Q: What does r2SCAN+U give for LuTiO3 [Pnma]?
A: The formation enthalpy is -3.6 eV/atom.

Q: What does DFT-PBEsol give for HfTiNbN₃ [I4mm]?
A: The D(E) averaged from about 0.2 eV below to about 0.2 eV above E_F is 0.377 states/eV per atom, the Hill-averaged shear modulus G_H is 161.9 GPa, the VRH-averaged elastic modulus E is 408.6 GPa, the single-crystal elastic constant C11 is 524.4 GPa, the single-crystal elastic constant C12 is 266.2 GPa and the single-crystal elastic constant C13 is 112.8 GPa.

Q: What does DFT-PBEsol give for SrReF₆ [R3̄m]?
A: The formation enthalpy is -2.7 eV/atom.

Q: What does r2SCAN+U give for In₃WO₇ [P1]?
A: The ΔE_hull is 81 meV atom⁻¹ and the density is 7.94 g/cm^3.

Task: estimate the DFT (LDA) result for the (110) surface of Sn [Pa-3] (4.2 Å film).
Answer: D(E) averaged from about 0.2 eV below to about 0.2 eV above E_F 0.652 states/eV per atom

Experimentally, unstrained Co0.75Mn0.25 (alloy, Fm-3m) has an ordered moment of 0.6 μB (for Co, average moment).
Q: What does DFT-PBEsol give for MnCo₃ [P6₃/mmc] (ε_biax = +1% in the (0001) plane)?
A: The D(E) averaged from about 0.2 eV below to about 0.2 eV above E_F is 1.627 states/eV per atom, the spin polarization near E_F is 46.04 %, the highest spin magnetic moment among all atomic sites is 0.606 μ_B, the energy difference ΔE with respect to the unstrained lattice is 3.636 meV atom⁻¹ and the mean in-plane normal stress in the tension-positive convention is 5.499 GPa.

Q: What does DFT-r2SCAN give for an yttrium atom occupying a titanium lattice site in TiCoSi [P31m] (1 of 9 replaced)?
A: The cell parameter a is 6.024 angstrom, the cell parameter along the c axis is 3.745 angstrom, the average distance from the dopant site to its 15 nearest neighbors is 2.898 angstrom and the relative change in mean atomic volume is 3.194 %.

Q: What does PET-OMat-S (machine-learned potential) give for CaMn₂P₂ [P3̄m1] (remark: without LO-TO splitting)?
A: The highest Γ-point phonon frequency is 372 cm^-1.

Task: estimate the the Boltzmann equation for a metal (r2SCAN, scaled by Ziman's formula, with PBEsol's spin-orbit correction) result for Ta4Ru [R-3m] (spin-orbit: if heavy).
Answer: phonon-limited resistivity at 77 K from the Ziman formula (r2SCAN, including any spin-orbit correction) 2.04 uOhm cm

Q: What does r2SCAN shifted to the HSE06 gap give for FeAs₄ [C222₁]?
A: The computed absorption onset relative to the band gap is 0.15 eV, the photon energy hν at the 10 per micron onset of direct absorption is 1.99 eV, the direct absorption coefficient at 589 nm is 26 per μm and the limiting efficiency of a 0.5-micrometre-thick solar cell based on the direct absorption spectrum is 25.8 %.

Q: What does DFT-r2SCAN give for ScZrIn₂ [Pmmm]?
A: The number of 3d electrons per scandium atom in filled states is 1.9, the occupied Sc 3d band center relative to the Fermi level is -1.49 eV, the number of 4d electrons per zirconium atom in filled states is 3.1, the occupied Zr 4d band center relative to the Fermi level is -1.59 eV, the number of 5s electrons per indium atom in filled states is 1.1 and the occupied In 5s band center relative to the Fermi level is -6.06 eV.

Task: estimate the r2SCAN-L result for SrOs₂O₆ [P3̄1m] (remark: doubtful: so small a gap may close between the k-points).
Answer: computed band gap 0.0 eV

Q: What does DD-RSH-CAM give for a lithium atom occupying a beryllium lattice site in chalcopyrite BeSiAs₂?
A: The (0/-) acceptor level above the valence band is 0.06 eV and the (0/-) acceptor level below the conduction band is 1.62 eV.

Task: estimate the r2SCAN+U result for CaMn7O12 [Im-3].
Answer: O magnetic moment -0.04 μ_B

Q: What does r2SCAN with HSE06's shift give for (ZrO₂)₀.₃₁₇(PbO)₀.₂₅₁(Bi₂O₃)₀.₀₉₃(TeO₂)₀.₃₃₉ glass (remark: a learned potential made the glass)?
A: The computed E_Tauc is 3.373 eV and the index of refraction at 633 nm is 2.219.

Task: estimate the DFT-HSE06 result for Ba₂NiTaO₆ [Fm3̄m].
Answer: computed E_g (one spin channel) 4.21 eV

Q: What does DFT-HSE06 give for NaAlGe₂O₆ [C2/c]?
A: The computed band gap is 5.5 eV.

Q: What does DFT-HSE06 give for Na₂Li₂OsO₆ [P3̄1m]?
A: The computed lowest direct bandgap is 2.61 eV, the computed band gap with SOC is 2.39 eV and the computed smallest same-k valence-to-conduction gap with SOC is 2.52 eV.

Q: What does DFT-r2SCAN give for ZnCrSnSe₄ [Imma]?
A: The total magnetic moment per atom is 0.4 μB/atom.

Q: What does DFT-r2SCAN give for Ba₂PtAg₃ [Fmmm]?
A: The lightness (L*) is 73, the CIELAB a* is -1, the CIE 1976 b* coordinate is 4 and the C* (CIELAB color) is 4.

Task: estimate the HSE06 + SOC result for valence-band holes in AgBiMo₂O₈ [I4̄m2].
Answer: max. power factor/τ (T = 300 K) 8.3 ×10¹⁰ W/(m K² s), max. power factor/τ (T = 600 K) 9.6 ×10¹⁰ W/(m K² s) and max. power factor/τ (T = 900 K) 8.2 ×10¹⁰ W/(m K² s)

Task: estimate the DFT-r2SCAN result for Tl₂Mn₂TiSe₄ [C2/m].
Answer: ΔE_hull 31 meV atom⁻¹, E_coh 3.68 eV/atom, density 6.69 g/cm^3 and SOC-corrected formation energy -0.827 eV/atom

Task: estimate the DFT-r2SCAN result for CdPb₂SnTe₃S [Pm].
Answer: cell volume per atom 31 A^3/atom

Q: What does DFT-r2SCAN give for Ba₅ZrN₄F₂ (010) [Amm2] (terminated by F over 2 Ba, from the bulk band edges) (remark: The ionisation energy lies outside the usual range, so it may be wrong)?
A: The surface ionisation energy is 1.5 eV.